DFT-HSE06 predicts that F3 O3 V2 (Cm) has a computed E_g (direct) of 2.95 eV.
DFT-HSE06 predicts that Ca1 O6 Rh1 Te1 (P312) has a computed E_g (direct) of 1.74 eV.
DFT-r2SCAN gives ScZr2Ni4Ge4 (Immm) (remark: metallic, and in good metals electrons carry most of the heat) a K/G of 1.71, a speed of sound (longitudinal) of 6.05 km/s, a shear sound velocity of 3.47 km/s, an average sound speed v_avg of 3.85 km/s, a Debye temp. of 465 K and a κ_min of 1.2 W/m·K.
r²SCAN+rVV10 predicts that Br3 I1 Mg2 (P-3m1) has a conduction-band effective mass parallel to the ab plane of 0.28 m0 and an electron effective mass m_e* along the c direction of 0.34 m0.
rev-vdW-DF2 gives beta-GaS (P63/mmc) (-0.75% uniaxial strain along [11-20]) a mean atomic volume of 21.6 Å3/atom. As measured, unstrained GaS (P63/mmc) has a volume of 21.57 Å³/atom (diffraction).
DFT-r2SCAN gives Al1 Cu1 Ga1 (F-43m) a copper 3d occupation number per atom of 9.7, a band center ε_3d − E_F of occupied Cu states of -4.24 eV, a gallium 4s occupation number per atom of 1.1, a band center ε_4s − E_F of occupied Ga states of -6.71 eV, a gallium 4p occupation number per atom of 2.4 and a band center ε_4p − E_F of occupied Ga states of -3.53 eV.
DFT-r2SCAN predicts that Cu3 Sb1 Se4 (P-43m) has a small-sphere absorption in water over the 400–700 nm range of 13 μm²/μm³ and a small-sphere absorption in water over the 700–1350 nm range of 9.4 μm²/μm³.
DFT-r2SCAN predicts that CaAuAl (P-62m) has a Drude plasma frequency of 4.73 eV, a root-mean-square Fermi velocity of 6.08 ×10⁵ m/s, a bulk resistivity × electron mean free path of 15.1 ×10⁻¹⁶ Ω m², a smallest principal plasma frequency of 4.61 eV, a ħω_p (max) of 4.78 eV and a best-axis ρλ of 14.1 ×10⁻¹⁶ Ω m².
DFT-r2SCAN gives Ca2 Ga3 Pt2 Sn1 (Cm) a ρλ product along the least favorable axis of 25.4 ×10⁻¹⁶ Ω m².
DFT-r2SCAN gives Au1 In1 S2 (P2/c) a hole effective mass at 10 degrees from the direction perpendicular to the ab plane of 0.27 m0, a hole effective mass along the b axis of 1.2 m0 and a m_h at 10° to [100] of 1.6 m0.
DFT-r2SCAN gives a (100)-oriented Al1 Au1 surface (P2_12_12_1) a surface energy σ of 0.61 J m-2.
r²SCAN+rVV10 gives Co1 Cr1 Te4 (P2/m) a bulk modulus of 45 GPa.
r²SCAN+rVV10 shifted to the HSE06 gap gives Cl1 P1 Se3 (P2_1) a long-wavelength refractive index of 2.37, an electronic dielectric constant of 5.62, a real part of the complex refractive index at 589 nm of 2.60, a Δn (long-wavelength limit) of 0.651, a birefringence Δn at 589 nm of 0.878 and a threshold energy for direct absorption of 1 per micrometer of 2.73 eV.
LC-ωPBE gives a neutral Al-on-In antisite (site 2 of 2) in Sc3In2AlN6 (Pmm2) (48-atom cell) a computed largest gap near E_F of 7.424 eV and a computed energy gap between occupied and unoccupied states of 7.424 eV.
HSE06+D3 gives Ag1 As1 In1 O5 (P-1) a computed band gap of 2.25 eV.
DFT-r2SCAN gives B1 Eu2 I1 N2 (P2_1/m) a spin splitting between the valence band edges of 2.94 eV and an opposite-spin conduction band edge above the CBM of 0.18 eV.
HSE06+BSE gives Cd1 Na1 O4 P1 (I-4) a lowest direct exciton binding energy of 1.355 eV, a lowest optically allowed excitonic transition energy of 4.385 eV and a real part of the complex refractive index at 589 nm with excitonic effects of 1.645.
DFT-r2SCAN gives a random solid solution of BaSrIn2O5 (Ima2) a mean atomic volume of 16.3 Å3/atom.
DFT-r2SCAN gives Ca1 Cu2 Mg2 Si2 (R-3m) a ⟨q_Bader⟩(Ca) of 1.41 e, a ⟨q_Bader⟩(Mg) of 1.55 e, a ⟨q_Bader⟩(Cu) of -0.69 e and a ⟨q_Bader⟩(Si) of -1.57 e.
DFT (LDA) predicts that a neutral Cd vacancy (site 2 of 3) in CdZnS2 (P3m1) (36-atom cell) (remark: doubtful) has a total spin moment per cell of 0.260 μ_B and a largest atomic spin magnetic moment of 0.038 μ_B.
DFT-r2SCAN predicts that Ti3Ga3Al2 (Pmmm) has a bulk modulus of 118 GPa.
r²SCAN+U shifted to the HSE06 gap predicts that CuFeF6 (R-3) has a long-wavelength refractive index of 1.86, an electronic dielectric constant of 3.46, a real part of the complex refractive index at 589 nm of 2.01, a Δn (long-wavelength limit) of 0.030, a birefringence Δn at 589 nm of 0.042 and an Abbe number of 6.1.
r²SCAN+rVV10 predicts that the P6/mmm SrAg5(10-10)/R-3m CuCrO2(1-102) interface has a shortest interfacial contact distance of 2.31 Å and an interfacial dipole of -0.96 eV.
DFT-r2SCAN gives Ce1 Ni1 Si1 (I4_1md) a density of electronic states at ε_F of 1.29 per eV per atom.
DFT-r2SCAN gives electron self-trapping in Mg1 O4 Se1 (Cmcm) a trapping energy of 0.80 eV, a level depth from the CBM (E_CBM − E) of 2.91 eV, a lattice distortion energy of 2.11 eV and a hopping energy barrier E_hop of 0.77 eV.
DFT-r2SCAN gives Au1 Ca2 Ge1 (P2_1/m) a total DOS at the Fermi energy calculated with SOC of 0.46 per eV per atom.
r²SCAN+rVV10 gives In4 Se7 Sn1 (Pc) an energy above the hull (EAH) of 22 meV/atom, a cohesion energy of 3.37 eV/atom, a crystallographic density D_x of 5.05 g/cc and an E_form (SOC) of -0.617 eV/atom.
DFT-r2SCAN predicts that Al5 Ni2 Ta1 Ti2 (P4/mbm) has a ρλ product along the least favorable axis of 19.0 ×10⁻¹⁶ Ω m².
r²SCAN+U gives Ba2V2O5 (P4/mmm) an E_f of -2.69 eV/atom.
r²SCAN+U shifted to the HSE06 gap gives F5 K2 Na1 O1 V1 (I4mm) a threshold energy for direct absorption of 1 per micrometer of 6.52 eV, a computed onset energy in excess of the band gap E_g of 2.34 eV, a threshold energy for direct absorption of 10 per micrometer of 6.56 eV, a direct absorption coefficient at 589 nm of 0.00 per μm and an ideal solar conversion efficiency of a 0.5 micron thick PV cell without phonon-assisted absorption of 0.0 %.
r²SCAN+rVV10 predicts that the (110) surface of rock-salt HgTe (Fm-3m) (ending in half a plane of HgTe over HgTe) has a surface energy σ of 0.53 J m-2.
DFT-r2SCAN predicts that Fe8 Ir1 (I4/mmm) has a magnetization of 2.39 T and a degree of spin polarisation at the Fermi energy of -53 %.